Computed values

PBEsol gives MgTe (P42/mnm) (at 0.5 GPa) a mean electronic relative permittivity of 5.359, a long-wavelength refractive index (mean over directions) of 2.315 and a birefringence (extraordinary less ordinary index) of 0.000.

PBEsol gives GaAsAl4N2P4 (Cm) (remark: doubtful) a mean electronic relative permittivity of 9.894 and a long-wavelength refractive index (mean over directions) of 3.146.

Experimentally, GaPO4 (P3121) has an electronic permittivity of 2.57 (optical). Experimentally, GaPO4 (quartz type, P3121) has a refractive index of 1.603 (at 589 nm). AM05 predicts that idealized high-cristobalite GaPO4 has a mean electronic relative permittivity of 2.114, a long-wavelength refractive index (mean over directions) of 1.454 and a birefringence (extraordinary less ordinary index) of 0.000.

PBEsol gives ZnLi2Br4 (I-4) a mean electronic relative permittivity of 3.204, a long-wavelength refractive index (mean over directions) of 1.790 and a birefringence (extraordinary less ordinary index) of 0.001.

PBEsol predicts that Ag4Li4Se3S (Cm) (remark: doubtful) has a mean electronic relative permittivity of 7.334 and a long-wavelength refractive index (mean over directions) of 2.708.

PBEsol gives SnNa2MgSSe3 (Cm) (remark: doubtful) a mean electronic relative permittivity of 4.677 and a long-wavelength refractive index (mean over directions) of 2.163.

PBEsol gives LiC2S2 (C2/m) (remark: doubtful) a mean electronic relative permittivity of 5.891 and a long-wavelength refractive index (mean over directions) of 2.427.

PBEsol predicts that CaBi2SO3 (Cm) has a mean electronic relative permittivity of 5.471 and a long-wavelength refractive index (mean over directions) of 2.339.

PBEsol predicts that Al2In3P5 (I-4m2) (+2% biaxial strain in the (001) plane, other dimensions held) (remark: doubtful) has a mean electronic relative permittivity of 10.20 and a long-wavelength refractive index (mean over directions) of 3.194.

PBEsol predicts that scheelite-type VScO4 has a mean electronic relative permittivity of 6.182, a long-wavelength refractive index (mean over directions) of 2.486 and a birefringence (extraordinary less ordinary index) of -0.175.

PBEsol gives LuLaO3 (Pmn21) a mean electronic relative permittivity of 5.120 and a long-wavelength refractive index (mean over directions) of 2.263.

PBEsol predicts that B5N2P2As (Imm2) (remark: doubtful) has a mean electronic relative permittivity of 8.746 and a long-wavelength refractive index (mean over directions) of 2.957.